Calculated properties

According to PET-MAD-S 1.6 (machine-learned potential), BiScK2Te4 in #10 has a V/N of 35.0 A^3/atom.
At the DFT-r2SCAN level, Sn3Ag5Ca4 in #8 shows a V/N of 24.3 A^3/atom.
At the DFT-r2SCAN level, Hg3Ag in #187 shows a V/N of 22.3 A^3/atom.
According to HSEsol, zinc-blende GeC in #216 has a V/N of 11.7 A^3/atom.
At the DFT-r2SCAN level, SrCaAg2 in P4/mmm shows a V/N of 27.3 A^3/atom.
At the r²SCAN+D3(BJ)-ATM level, PdRbO6Br in #149 shows a V/N of 15.3 A^3/atom.
At the DFT-PBEsol level, Pd7LuCa2P3 in #119 shows a V/N of 17.0 A^3/atom.
According to MACE-MPA-0 (machine-learned potential), TiNb2Ga4 in I4/mmm has a V/N of 16.5 A^3/atom.
At the HSEsol level, Ru2TiCN2 in #164 shows a V/N of 9.4 A^3/atom.
According to rigid-ion Morse (force field), ZnO (-1% uniaxial strain along [1-100]) has a V/N of 11.6 A^3/atom. Experimentally, unstrained ZnO (P63mc) has a volume of 11.90 Å³/atom (298 K, diffraction).
According to DFT-r2SCAN, OsAc5S4 in #87 has a V/N of 29.6 A^3/atom.
According to DFT-r2SCAN, Co4HfGe6 in #121 has a V/N of 14.6 A^3/atom.